Computed values

* Tl2Hg3S4 in C2/c, on the r2SCAN+rVV10 structure: G0W0 from PBE theoretical band gap 2.3 eV; vs measured: optical gap 2.05 eV (at an unstated temperature)